Simulation summary

CdInAsTe in R3m
functional: r²SCAN+rVV10
shear modulus: 20 GPa
Young's modulus: 52 GPa

Ba₂VS₃F₂ in Pnma
functional: r²SCAN shifted to the HSE06 gap
calculated onset above band gap: 0.03 eV
onset of direct absorption at 10 per μm: 3.11 eV
direct absorption at 589 nm: 0.00 per μm
efficiency of an ideal solar cell 0.5 μm thick by direct absorption: 7.8 %

Ba₃InRhO₆ in R3̄c, n-type carriers
functional: HSE06+SOC
highest power factor over relaxation time (300 K): 2.8 ×10¹⁰ W/(m K² s)
highest power factor over relaxation time (600 K): 8.3 ×10¹⁰ W/(m K² s)
highest power factor over relaxation time (900 K): 14 ×10¹⁰ W/(m K² s)

alpha-Nb₂C in Pnma, at a temperature of 300 K
functional: DFT-r2SCAN
cubic forces at classical thermal displacements percent of harmonic: 12
four phonon percent of heat carrying phonons scattering: 8
tunnelling percent of conductivity: 0.00

MnPtNi₆ in P4/mmm, 1/1 superlattice
functional: PBEsol+DMFT
calculated band gap: 0.00 eV

Mg₃WO₆ in R3̄, vacancy on the oxygen sublattice, Wyckoff position 18f (0.02, 0.2, 0.4)
functional: DD-RSH-CAM
remark: further charges may be stable
transition level above valence band (+2/+1): 4.74 eV
transition level below conduction band (+2/+1): 1.59 eV
transition level above valence band (+1/0): 5.31 eV
transition level below conduction band (+1/0): 1.02 eV

Li₂Cu₃ in P1̄, (100) face
functional: DFT-r2SCAN
surface energy: 0.88 J/m²

CuPtF₆ in P1̄
functional: DFT-HSE06
volume: 12.8 Å³ per atom
lab value: volume 12.28 Å³/atom (diffraction)

TiRhSi in P2₁/m
functional: DFT-r2SCAN
states at the Fermi level per eV per atom of its element (Ti 3d): 0.93
states at the Fermi level per eV per atom of its element (Rh 4d): 0.49
states at the Fermi level per eV per atom of its element (Si 3p): 0.23

Nb₂(PO₄)₃ in C2/c
functional: DFT-r2SCAN
volume: 14.5 Å³ per atom
lab value: Nb2(PO4)3 (R-3c): volume 14.21 Å³/atom (diffraction)

Tl₂MnGeTe₄ in I4̄2m
functional: r²SCAN+rVV10
rms displacement along one axis at 298 K (Tl): 0.201 Å
rms displacement along one axis at 298 K (Mn): 0.157 Å
rms displacement along one axis at 298 K (Ge): 0.126 Å
rms displacement along one axis at 298 K (Te): 0.135 Å

BaMgBiH in P4/nmm
functional: SOGGA
volume: 24.9 Å³ per atom

Sc₄NiRh in C2/c
functional: DFT-r2SCAN
mean Bader basin volume (Sc): 13.9 Å³
mean Bader basin volume (Ni): 26.1 Å³
mean Bader basin volume (Rh): 37.5 Å³

Ca4PdAg in P4/mcc
functional: DFT-r2SCAN
interband ε2 (3 eV): 2.9
interband ε2 (5 eV): 3.1

AuInZrTe₃ in Cmcm
functional: r²SCAN+rVV10
permittivity at 633 nm (ε1): 10
permittivity at 633 nm (ε2): 21

ordered In₀.₅Ga₀.₅P in Cm, (010) face, 6.0 Å thick
functional: DFT-HSE06
surface ionization energy: 5.72 eV